tetragonal Sc4Pd3Al in P4/mmm, tetragonal was studied in r2SCAN, where its electrons per atom (filled shells, Sc 3d) equals 1.8, its band centre from the Fermi level (filled shells, Sc 3d) equals -2.26 eV, its electrons per atom (filled shells, Pd 4d) equals 9.3, its band centre from the Fermi level (filled shells, Pd 4d) equals -3.69 eV, its electrons per atom (filled shells, Al 3p) equals 2.5 and its band centre from the Fermi level (filled shells, Al 3p) equals -2.44 eV.

monoclinic Cs3RbAg2Bi2 in Pm, monoclinic was studied in PBEsol, where its lowest optical phonon at the zone centre (negative if imaginary) equals 22.20 cm⁻¹.

Within PBEsol, rhombohedral CsClF6 in R-3, rhombohedral (+0.8% isotropic strain within the (0001) plane) is found to have a volume of 17.9 Å³ per atom.

double perovskite LiLa2SbO6 was studied in r2SCAN, where its lattice thermal conductivity in its best direction at 300 K by the Boltzmann equation in r2SCAN equals 3.08 W/(m K).

Hf2InC MAX phase in P6_3/mmc, hexagonal was studied in r2SCAN, where its mean interband ε2 from 800 to 2500 nm equals 20.

Within DD-r2SCANH, γ-GaSe in R3m, rhombohedral (uniaxial [1-100] strain of -1%) is found to have a calculated band gap of 2.32 eV. When unstrained GaSe (R3m) is measured, the band gap is 2.1 eV (Photoluminescence).

Within r2SCAN+rVV10, I41md NbP(103) on R-3m Bi2Te2Se(0001) is found to have a shortest distance across of 2.99 Å.

Fe3Ge in Fm-3m (+2% biaxial strain in the (110) plane) was studied in PBEsol+DMFT, where its largest lasting moment of a d shell in the paramagnet equals 2.418 μB and its largest instantaneous moment of a d shell equals 2.657 μB.